TaV₂Al (P4/mmm, #123) | r²SCAN | unscreened Drude plasma energy: 2.53 eV | lowest unscreened intraband plasma energy over electric-field directions: 2.30 eV | ħω of the lowest plasmon: 19.08 eV | solar absorptance α_s (opaque): 46 % | visible transmittance T_vis at a film thickness of 10 nm: 18 % | spectral width of the indefinite-permittivity range: 0.00 eV
Nb₆WPd (I4/mmm, #139) | r²SCAN | stiffness coefficient c11: 291 GPa | stiffness coefficient c12: 164 GPa | stiffness coefficient c13: 148 GPa | stiffness coefficient c33: 286 GPa | stiffness coefficient c44: 61.8 GPa | stiffness coefficient c66: 56.2 GPa
Y6GaSb2 (P-62m) | r2SCAN+rVV10 | Sb quadrupolar coupling magnitude: 5.40 MHz | highest NQR transition frequency for Sb: 1.62 MHz
Sr₃GeO (Imma, #74), free holes | r2SCAN + spin-orbit coupling (remark: The undoped crystal's own electrons and holes change the coefficient by 10 μV/K or more up to 10¹⁸ per cm³ at 600 K and up to 10¹⁹ at 900 K, and the second set's often at heavier doping and lower temperature too. Those values hang on the gap, and on giving electrons and holes the same relaxation time. r2SCAN usually makes a gap too narrow. HSE06 gives these bands a gap of 0.56 eV) | thermopower S with 1e+18 carriers/cm³ at 900 K: 66 uV/K | thermopower S with 1e+19 carriers/cm³ at 900 K: 295 uV/K | thermopower S with 1e+20 carriers/cm³ at 900 K: 193 uV/K | thermopower S with 1e+21 carriers/cm³ at 900 K: 78 uV/K
Cu₂IrS₄ (Imma, #74), 193Ir Mössbauer parameters | r²SCAN | isomeric shift of iridium referred to Ir metal: -0.30 mm/s
Ca₂Cu₄GeSi (P3̄m1, #164) | r²SCAN | unscreened Drude plasma energy: 5.29 eV | lowest unscreened intraband plasma energy over electric-field directions: 3.32 eV | ħω of the lowest plasmon: 13.02 eV | −ε_1/ε_2 at 633 nm: 0.54 | solar absorptance α_s (opaque): 42 % | visible transmittance T_vis at a film thickness of 10 nm: 42 %
CaTa₂O₆ (C2/m, #12) | r²SCAN | electron effective mass m_n* (density of states): 1.9 mₑ | effective density of states in the conduction band at 300 K: 6.5e+19 cm⁻³ | energy separation between the two lowest conduction bands: 0.41 eV | effective mass of a hole (m*_h): 1.8 mₑ | density of states effective mass of holes: 3.0 mₑ | effective density of states for holes at T = 300 K: 1.3e+20 cm⁻³
CeHICl (P63mc) | r2SCAN+rVV10 | ΔH_f: -1.7 eV atom⁻¹
RbTi₂Br₉ (P2/c, #13), substitutional selenium impurity at the bromine site (Se_{Br}), defect at 2f (0.5, 0.46, 0.25), referenced to the host's decomposition phases | r2SCAN+rVV10 with HSE06 band edges | formation energy in the +1 charge state with the Fermi level at the valence band maximum: 0.34 eV | formation energy in the 0 charge state with the Fermi level at the valence band maximum: 1.25 eV | formation energy in the -1 charge state with the Fermi level at the valence band maximum: 2.87 eV
Ni₂Pt₃Au₂ (I4/mmm, #139) | r²SCAN (remark: the magnetic order is undecided) | largest atomic magnetic moment: 1.04 Bohr magnetons | μ_0M: 0.00 T | spin polarization ratio at the Fermi energy (absolute value): 0.00 % | ferromagnetic stabilization energy relative to the lowest competing magnetic order: -3 meV per magnetic atom
K₃Hg₂Cl₂F₅ (I4/mmm, #139) | r²SCAN | electron effective mass: 0.53 mₑ
CsAuTeSe₂ (C2/c, #15) | GGA-PBEsol (remark: without LO-TO splitting) | highest phonon wavenumber at q = 0 (without LO–TO splitting): 228 cm^-1
Ba2Y(CO3)2F3 (Pbcn) | r²SCAN | stiffness coefficient c44: 37.3 GPa | stiffness coefficient c55: 25.3 GPa | stiffness coefficient c66: 33.3 GPa
Ba4CaTe5 (R-3m) | r2SCAN+rVV10 | theoretical min. direct gap: 2.32 eV | theoretical band gap in the presence of spin-orbit coupling: 1.57 eV
Cs₃K₂PuF₉ (P3̄m1, #164) | r2SCAN+U | theoretical min. direct gap: 2.23 eV | theoretical band gap in the presence of spin-orbit coupling: 2.31 eV
(001)-oriented Na₂Ni(SO₄)₂·4H₂O surface (P2₁/c, #14), terminated by O over H, from the bulk band edges | HSE | valence band maximum below the vacuum level: 8.0 eV
Ba₄Zr₂Nb₁₀O₁₇F₂ (I4/mmm, #139) | r²SCAN | crystallographic density D_x: 6.57 g/cm³ | cohesive energy E_c: 6.61 eV atom⁻¹ | D(E_F): 0.258 per eV per atom
AsTaO₄ (Cmc2₁, #36) | HISS | theoretical smallest direct gap: 4.992 eV
Pm-3m MgAg(110) on Pmc21 AlGaN2(010) [wurtzite (10-10)], fit 3 | r2SCAN+rVV10 (remark: this method failed a lab check: work of separation) | work of separation: 1.65 J/m2
ScFeRh₁₄ (P4/mmm, #123) | r²SCAN | Fermi-level density of states: 1.08 per eV per atom
Sr₃CuAg₃ (C2/m, #12) | r²SCAN | plasma energy: 3.45 eV | rms band velocity at the Fermi level: 4.79 ×10⁵ m/s | ρ·λ: 22.4 ×10⁻¹⁶ Ω m² | smallest principal plasma frequency: 3.06 eV | ω_p,max: 4.04 eV | ρλ product along the best axis: 18.1 ×10⁻¹⁶ Ω m²
hexagonal aluminum nitride (112̄0)/cubic boron nitride (110) heterojunction | r2SCAN+rVV10 with HSE06 band edges | ΔE_v (AlN relative to BN): -0.158 eV | ΔE_c (AlN relative to BN): -0.306 eV
α-quartz SiO₂ (P3₂21, #154), complex of a substitutional gallium impurity at the silicon site and a substitutional carbon impurity at the oxygen site (Ga_{Si}–C_{O}) | HSE (remark: C_O–Ga_Si(-3) may not be converged; C_O–Ga_Si can rearrange into a lower defect) | triple acceptor level (2-/3-) above E_v: 6.39 eV | triple acceptor level (2-/3-) below E_c: 1.40 eV
Sb₂AsS₂ (C2/m, #12), interstitial hydrogen atom (Hᵢ) | HSE | donor level (+/0) above E_v: 0.64 eV | donor level (+/0) below E_c: 0.00 eV
Sc3ZrN4 (Cmmm), C substituting for N (next to 4 Sc and 2 Zr), 1 in 16 | r²SCAN | mean density of states in a window of roughly ±0.4 eV centred on E_F: 0.134 states/eV per atom
K₃Zn₂MnF₉ (P4/mmm, #123) | r2SCAN+U | electron eff. mass (ab plane): 0.50 mₑ | c-axis electron effective mass: 0.67 mₑ
BeCdSnO4 (P-421m) | HSE | cell volume per atom: 13 Å^3/atom
BaB₆ (Pm3̄m, #221) | PET-OMat-S (machine-learned potential) | cell volume per atom: 11 Å^3/atom; vs lab value: volume 11.11 Å³/atom (diffraction)
HgPb2I4 (C2/m) | r²SCAN | electron effective mass: 0.38 mₑ
Sc₃Cu₃Bi₄ (I4̄3d, #220) | r2SCAN shifted to the HSE06 gap | n(0): 5.62 | high-frequency relative permittivity: 31.5 | RI at 589 nm: 4.43 | lowest photon energy with direct absorption coefficient α_dir ≥ 1 μm⁻¹: 0.80 eV | theoretical energy difference ΔE (absorption onset minus band gap): 0.21 eV | lowest photon energy with direct absorption coefficient α_dir ≥ 10 μm⁻¹: 1.04 eV
Lu2SnO (P4/nmm), +1.5% uniaxial strain along [110] | r²SCAN | mean strain normal to the load axis: -0.214 %
KZn₂TlSb₂ (P3̄m1, #164) | r2SCAN+rVV10 | Tl 6p electron count per atom (filled states): 1.3 | Sb 5s electron count per atom (filled states): 1.7 | normalized first moment of the occupied Sb 5s projected density of states about the VBM: -9.10 eV | Sb 5p electron count per atom (filled states): 4.3 | normalized first moment of the occupied Sb 5p projected density of states about the VBM: -2.13 eV